Simulation summary

At the HSE06 level, barium zinc oxysulfide [Cmcm] shows a b lattice parameter of 12.941 Å and a c-axis length of 6.126 Å. Experimentally, it has a = 3.962, b = 12.854, c = 6.117 Å (240 K, diffraction, on the paper's own axes).

According to HSE06+D3, carbon dioxide [Pnma] has a b lattice parameter of 5.291 Å, a c-axis length of 3.787 Å, a crystal density of 1.591 g/cm^3 and a mean distance to the closest neighbouring atom of 1.162 Å. In the lab, CO2 (solid, Pa-3) shows a density of 1.56 g/cm³ (solid).

At the r2SCAN+D3(BJ) level, C<sub>14</sub>H<sub>22</sub>Cl<sub>2</sub>Cu<sub>2</sub>N<sub>4</sub>O<sub>2</sub> [P-1] shows a b lattice parameter of 8.260 Å, a c-axis length of 12.76 Å, a crystal density of 1.852 g/cm^3, a mean distance to the closest neighbouring atom of 1.232 Å, a shortest bond length from N to its first coordination sphere of 1.341 Å and a maximum distance from N to its first-shell neighbors of 1.449 Å.